First-principles data

With r²SCAN, we obtain for a Bi-for-Si substitution in Ir<sub>3</sub>Si (I4/mcm) (1 of 8 replaced) a lattice constant a of 5.269 Å, a lattice parameter c of 8.120 Å, a mean distance between the dopant and its 8 nearest neighbours of 2.683 Å and a per-atom volume change ΔV/V<sub>0</sub> of 2.722 %.
In experiments on LiLa2NbO6 (P21/c), a = 5.603, b = 5.763 Å (3.5 K, neutron powder diffraction, on the paper's own axes). Calculations on double perovskite LiLa<sub>2</sub>NbO<sub>6</sub> with HSE yield a lattice constant a of 5.602 Å, a unit-cell parameter b of 5.797 Å, a lattice parameter c of 9.682 Å, a calculated density of 6.106 g cm⁻³, a mean nearest-neighbour (NN) spacing of 2.076 Å and a β angle of the conventional unit cell of 125.0 degrees.